Simulation summary

TiNiSn (F-43m), on the lattice of HfNiSn | PW91 | largest spin moment on one atom 0.000 μB
alpha-zirconium (P6_3/mmc, hexagonal), biaxially strained by +2% in the (0001) plane | DFT (PBEsol) | volume 23.0 Å³ per atom [observed: unstrained Zr (P63/mmc): volume = 23.28 Å³/atom (diffraction)]
MgLu2GeO6 (P2_1/c, monoclinic) | DFT (PBE) | density 8.19 g/cm³ | energy above competing phases 35 meV/atom | cohesive energy 6.03 eV/atom
ZrO2: monoclinic ZrO2 with 1 N and 3 H added, and 2 O removed, in charge state +2, structure 54b840 | PBEsol | energy from the start -3.85 eV
GaAuY (P6_3/mmc, hexagonal) | r2SCAN meta-GGA | volume 20.8 Å³ per atom
Zr2ScTe6 (P-31m, trigonal) | DFT (PBE) | density 5.77 g/cm³ | energy above competing phases 26 meV/atom | cohesive energy 4.36 eV/atom | states at Fermi level 0.28 per eV per atom
CrCsSbAs (I4/mmm, tetragonal) | r2SCAN+rVV10 | density 4.98 g/cm³ | energy above competing phases 111 meV/atom | cohesive energy 3.00 eV/atom | states at Fermi level 0.43 per eV per atom
LiCr2F6 (P42nm) | PBE, unrelaxed | mean altermagnetic splitting in PBE 0.017 eV | largest altermagnetic splitting in PBE 0.05 eV | spin polarisation of a current along its best direction in PBE 28 % | largest site moment in PBE 2.97 μB
MgNa2F4 (Pbam, orthorhombic) | r2SCAN+rVV10 | net moment 0.00 μB per atom
TaI4Br (C2/m, monoclinic) | r2SCAN+D4 | density 5.45 g/cm³ | energy above competing phases 11 meV/atom
ScAlN2 (P4/mmm), +1.2% uniaxial strain along [110] | PET-MAD-S 1.6 (machine-learned potential) | volume 10.0 Å³ per atom
Co2RhTa (P4/mmm, tetragonal) | MACE-MPA-0 (machine-learned potential) | lowest optical phonon at the zone centre (negative if imaginary) 111.8 cm⁻¹
Cr2TeO6 (P4_2/mnm, tetragonal) | r2SCAN+U | net moment 0.00 μB per atom
AgSeF5 (P4, tetragonal) | rev-vdW-DF2 | density 3.08 g/cm³ | energy above competing phases 63 meV/atom
AgCuSn2 (P-3m1) | PET-OMat-S (machine-learned potential) | energy of formation 0.00 eV per atom
EuS2 (I4/mcm, tetragonal) | r2SCAN meta-GGA | energy of formation -1.62 eV per atom